Computed values

Compound	Space group	System	Theory	Remark	Result	observed
Ba3V4O13	C2/c	-	DFT-r2SCAN	-	rms displacement at 298 K (Ba, a) 0.100 Å; rms displacement at 298 K (Ba, b) 0.116 Å; rms displacement at 298 K (Ba, c) 0.119 Å; rms displacement at 298 K (V, a) 0.104 Å; rms displacement at 298 K (V, b) 0.102 Å; rms displacement at 298 K (V, c) 0.113 Å	-
Y2Ir2In	Immm	-	DFT-r2SCAN	-	root-mean-square Fermi velocity 4.18 10⁵ m/s; plasma frequency along a 4.57 eV; plasma frequency along b 2.98 eV; plasma frequency along c 3.53 eV	-
BaMnAlF7	C2/c	-	r²SCAN+U and HSE06	-	static dielectric constant 11.4	-
SnGe12Si3	P3m1	-	PET-MAD-S 1.6 (machine-learned potential)	without LO-TO splitting	highest zone-center phonon frequency 394 cm-1	-
Mg2CdZnS4	I-42m	(101) surface, ending in half a plane of Mg over S, from the bulk band edges	DFT-HSE06	-	surface ionization energy 6.64 eV	-
amorphous Si43H36N21 at 2.066 g/cm³	-	-	r²SCAN+rVV10	a learned potential made the glass; this method failed its lab check; its conductivities tend to be low	Allen-Feldman thermal conductivity (600 K) 0.687 W/(m K)	-
Bi2CuPtO6	P21/c	at 600 kelvin	DFT-r2SCAN	-	median free path (heat carriers) 21 nm; median speed (heat carriers) 2.1 km/s; median lifetime (heat carriers) 9.2 ps	-
YAG (Y3Al5O12)	Ia-3d	-	DFT-HSE06	-	calculated least direct gap 6.26 eV	band gap = 8.0 eV
La2H4S	R-3m	at 600 K	DFT-r2SCAN	-	cubic forces at classical thermal displacements percent of harmonic 24; four phonon percent of heat carrying phonons scattering 9; tunnelling percent of conductivity 4	-
CsCl-type CaPd	-	-	DFT-r2SCAN	-	net magnetic moment 0.00 μB/atom	-
MgMo4Ir5	P4/mmm	-	DFT-r2SCAN	metallic, and in good metals electrons carry most of the heat	bulk over shear modulus 1.72; longitudinal sound speed 5.61 km/s; transverse sound speed 3.21 km/s; mean sound speed 3.57 km/s; Debye temperature 433 K; minimum lattice thermal conductivity 1.1 W/(m K)	-
CuPt-ordered Ga0.5Al0.5As	R3m	-	DFT-r2SCAN	no self-trapped carrier was found	hole self-trapping energy 0.00 eV	-